{"formula": "lanthanum bismuth antimonide (LaBi2Sb2)", "sg": "No. 63", "xc": "r2SCAN+rVV10", "bare conduction-electron plasma energy E_p [eV]": 3.72, "minimum unscreened plasma energy over polarizations [eV]": 1.42, "lowest-energy plasmon [eV]": 14.44, "plasmonic FOM (−Re ε/Im ε) at 633 nm": 0.17, "solar absorptance of an opaque sample [%]": 37, "light transmittance τ_v of a 10 nm layer [%]": 19}
{"formula": "SrCu5Au7 intermetallic", "sg": "No. 44", "xc": "r2SCAN", "bare conduction-electron plasma energy E_p [eV]": 4.99, "minimum unscreened plasma energy over polarizations [eV]": 4.41, "plasmonic FOM (−Re ε/Im ε) at 633 nm": 0.94, "solar absorptance of an opaque sample [%]": 28, "light transmittance τ_v of a 10 nm layer [%]": 36, "hyperbolic spectral bandwidth Δ(ħω) [eV]": 0.00}
{"formula": "La2PtZn intermetallic", "sg": "No. 38", "xc": "r2SCAN", "bare conduction-electron plasma energy E_p [eV]": 3.20, "minimum unscreened plasma energy over polarizations [eV]": 3.11, "lowest-energy plasmon [eV]": 12.10, "plasmonic FOM (−Re ε/Im ε) at 633 nm": 0.63, "solar absorptance of an opaque sample [%]": 39, "light transmittance τ_v of a 10 nm layer [%]": 41}
{"formula": "L12 ZrIr3", "sg": "No. 221", "xc": "r2SCAN", "bare conduction-electron plasma energy E_p [eV]": 6.25, "lowest-energy plasmon [eV]": 13.76, "solar absorptance of an opaque sample [%]": 40, "light transmittance τ_v of a 10 nm layer [%]": 23, "avg. Im ε_inter for λ from 800 to 2500 nm": 37}
{"formula": "iron iridium gallium silicide (Fe4Ir2GaSi)", "sg": "No. 115", "xc": "r2SCAN", "bare conduction-electron plasma energy E_p [eV]": 5.12, "lowest-energy plasmon [eV]": 20.79, "plasmonic FOM (−Re ε/Im ε) at 633 nm": 0.03, "solar absorptance of an opaque sample [%]": 42, "light transmittance τ_v of a 10 nm layer [%]": 21, "hyperbolic spectral bandwidth Δ(ħω) [eV]": 0.00}
{"formula": "RuAuZn intermetallic", "sg": "No. 129", "xc": "r2SCAN", "bare conduction-electron plasma energy E_p [eV]": 5.31, "minimum unscreened plasma energy over polarizations [eV]": 3.05, "plasmonic FOM (−Re ε/Im ε) at 633 nm": 0.37, "solar absorptance of an opaque sample [%]": 34, "light transmittance τ_v of a 10 nm layer [%]": 15, "hyperbolic spectral bandwidth Δ(ħω) [eV]": 0.28}
{"formula": "BaAg5Sn2 intermetallic", "sg": "No. 71", "xc": "r2SCAN", "bare conduction-electron plasma energy E_p [eV]": 4.63, "minimum unscreened plasma energy over polarizations [eV]": 4.08, "lowest-energy plasmon [eV]": 9.23, "plasmonic FOM (−Re ε/Im ε) at 633 nm": 0.36, "solar absorptance of an opaque sample [%]": 39, "light transmittance τ_v of a 10 nm layer [%]": 34}
{"formula": "vanadium iron gallium carbide (V4FeGaC2)", "sg": "No. 187", "xc": "r2SCAN", "bare conduction-electron plasma energy E_p [eV]": 2.69, "minimum unscreened plasma energy over polarizations [eV]": 1.64, "lowest-energy plasmon [eV]": 13.33, "plasmonic FOM (−Re ε/Im ε) at 633 nm": 0.00, "solar absorptance of an opaque sample [%]": 43, "light transmittance τ_v of a 10 nm layer [%]": 22}
{"formula": "yttrium cobalt tin germanide (YCo4Sn2Ge4)", "sg": "No. 121", "xc": "r2SCAN", "bare conduction-electron plasma energy E_p [eV]": 2.53, "minimum unscreened plasma energy over polarizations [eV]": 1.92, "lowest-energy plasmon [eV]": 17.22, "solar absorptance of an opaque sample [%]": 51, "light transmittance τ_v of a 10 nm layer [%]": 17, "hyperbolic spectral bandwidth Δ(ħω) [eV]": 0.00}
{"formula": "Nb12In3Al", "sg": "Pmmm", "xc": "r2SCAN", "bare conduction-electron plasma energy E_p [eV]": 3.20, "minimum unscreened plasma energy over polarizations [eV]": 3.11, "lowest-energy plasmon [eV]": 18.80, "plasmonic FOM (−Re ε/Im ε) at 633 nm": 0.11, "solar absorptance of an opaque sample [%]": 37, "light transmittance τ_v of a 10 nm layer [%]": 19}
{"formula": "CaSc5Ga6 intermetallic", "sg": "No. 12", "xc": "r2SCAN", "bare conduction-electron plasma energy E_p [eV]": 3.36, "minimum unscreened plasma energy over polarizations [eV]": 3.24, "lowest-energy plasmon [eV]": 14.02, "solar absorptance of an opaque sample [%]": 44, "light transmittance τ_v of a 10 nm layer [%]": 19, "hyperbolic spectral bandwidth Δ(ħω) [eV]": 0.00}
{"formula": "CaLa2ZnN", "sg": "P4/mmm", "xc": "r2SCAN+rVV10", "bare conduction-electron plasma energy E_p [eV]": 3.70, "minimum unscreened plasma energy over polarizations [eV]": 3.56, "lowest-energy plasmon [eV]": 7.58, "solar absorptance of an opaque sample [%]": 49, "light transmittance τ_v of a 10 nm layer [%]": 36, "hyperbolic spectral bandwidth Δ(ħω) [eV]": 0.00}
{"formula": "CaLa4Sn15 intermetallic", "sg": "No. 123", "xc": "r2SCAN", "bare conduction-electron plasma energy E_p [eV]": 6.17, "lowest-energy plasmon [eV]": 13.41, "plasmonic FOM (−Re ε/Im ε) at 633 nm": 0.88, "solar absorptance of an opaque sample [%]": 24, "light transmittance τ_v of a 10 nm layer [%]": 20, "hyperbolic spectral bandwidth Δ(ħω) [eV]": 0.00}
{"formula": "YPtCu intermetallic", "sg": "No. 187", "xc": "r2SCAN", "bare conduction-electron plasma energy E_p [eV]": 4.81, "minimum unscreened plasma energy over polarizations [eV]": 4.04, "lowest-energy plasmon [eV]": 11.32, "solar absorptance of an opaque sample [%]": 42, "light transmittance τ_v of a 10 nm layer [%]": 23, "hyperbolic spectral bandwidth Δ(ħω) [eV]": 0.00}
{"formula": "Fr3AuPo", "sg": "P63/m", "xc": "r2SCAN+rVV10", "bare conduction-electron plasma energy E_p [eV]": 2.18, "minimum unscreened plasma energy over polarizations [eV]": 0.64, "lowest-energy plasmon [eV]": 1.66, "extent of the optically clear region above the plasmon energy [eV]": 0.44, "solar absorptance of an opaque sample [%]": 74, "light transmittance τ_v of a 10 nm layer [%]": 79}
{"formula": "Sr2Zn6Sn3 intermetallic", "sg": "No. 189", "xc": "r2SCAN", "bare conduction-electron plasma energy E_p [eV]": 2.90, "minimum unscreened plasma energy over polarizations [eV]": 2.06, "lowest-energy plasmon [eV]": 11.76, "interband transition threshold [eV]": 0.40, "solar absorptance of an opaque sample [%]": 46, "light transmittance τ_v of a 10 nm layer [%]": 14}
{"formula": "Ba2AgZn2 intermetallic", "sg": "No. 38", "xc": "r2SCAN", "bare conduction-electron plasma energy E_p [eV]": 3.88, "minimum unscreened plasma energy over polarizations [eV]": 3.47, "lowest-energy plasmon [eV]": 8.08, "plasmonic FOM (−Re ε/Im ε) at 633 nm": 0.46, "solar absorptance of an opaque sample [%]": 35, "light transmittance τ_v of a 10 nm layer [%]": 35}
{"formula": "HfZr6Nb", "sg": "Amm2", "xc": "r2SCAN", "bare conduction-electron plasma energy E_p [eV]": 3.02, "minimum unscreened plasma energy over polarizations [eV]": 2.46, "lowest-energy plasmon [eV]": 16.98, "plasmonic FOM (−Re ε/Im ε) at 633 nm": 0.27, "solar absorptance of an opaque sample [%]": 36, "light transmittance τ_v of a 10 nm layer [%]": 20}
{"formula": "Pt4Ag intermetallic", "sg": "No. 71", "xc": "r2SCAN", "bare conduction-electron plasma energy E_p [eV]": 5.32, "minimum unscreened plasma energy over polarizations [eV]": 3.67, "plasmonic FOM (−Re ε/Im ε) at 633 nm": 0.85, "solar absorptance of an opaque sample [%]": 24, "light transmittance τ_v of a 10 nm layer [%]": 19, "hyperbolic spectral bandwidth Δ(ħω) [eV]": 0.00}
{"formula": "Ti5NbGa4 intermetallic", "sg": "No. 123", "xc": "r2SCAN", "bare conduction-electron plasma energy E_p [eV]": 3.01, "minimum unscreened plasma energy over polarizations [eV]": 1.07, "lowest-energy plasmon [eV]": 17.59, "plasmonic FOM (−Re ε/Im ε) at 633 nm": 0.08, "solar absorptance of an opaque sample [%]": 42, "light transmittance τ_v of a 10 nm layer [%]": 21}
{"formula": "barium cobalt ruthenium arsenide (BaCoRuAs2)", "sg": "No. 119", "xc": "r2SCAN", "bare conduction-electron plasma energy E_p [eV]": 3.18, "minimum unscreened plasma energy over polarizations [eV]": 2.28, "lowest-energy plasmon [eV]": 12.01, "solar absorptance of an opaque sample [%]": 53, "light transmittance τ_v of a 10 nm layer [%]": 35, "hyperbolic spectral bandwidth Δ(ħω) [eV]": 0.00}
{"formula": "AgAu", "sg": "Pmmn", "xc": "r2SCAN", "bare conduction-electron plasma energy E_p [eV]": 8.47, "minimum unscreened plasma energy over polarizations [eV]": 7.78, "interband transition threshold [eV]": 1.41, "plasmonic FOM (−Re ε/Im ε) at 633 nm": 3.7, "solar absorptance of an opaque sample [%]": 18, "light transmittance τ_v of a 10 nm layer [%]": 56, "expt.": "Au0.5Ag0.5 (alloy, Fm-3m): plasma energy = 9.02 eV (film, Drude term of a Drude plus two-critical-point model)"}
{"formula": "Mg6InGa6", "sg": "Immm", "xc": "r2SCAN", "bare conduction-electron plasma energy E_p [eV]": 7.35, "minimum unscreened plasma energy over polarizations [eV]": 5.78, "lowest-energy plasmon [eV]": 12.70, "plasmonic FOM (−Re ε/Im ε) at 633 nm": 2.1, "solar absorptance of an opaque sample [%]": 14, "light transmittance τ_v of a 10 nm layer [%]": 17}
{"formula": "V4InGeN2", "sg": "P-6m2", "xc": "r2SCAN", "bare conduction-electron plasma energy E_p [eV]": 2.79, "minimum unscreened plasma energy over polarizations [eV]": 1.74, "lowest-energy plasmon [eV]": 15.43, "solar absorptance of an opaque sample [%]": 44, "light transmittance τ_v of a 10 nm layer [%]": 27, "hyperbolic spectral bandwidth Δ(ħω) [eV]": 0.00}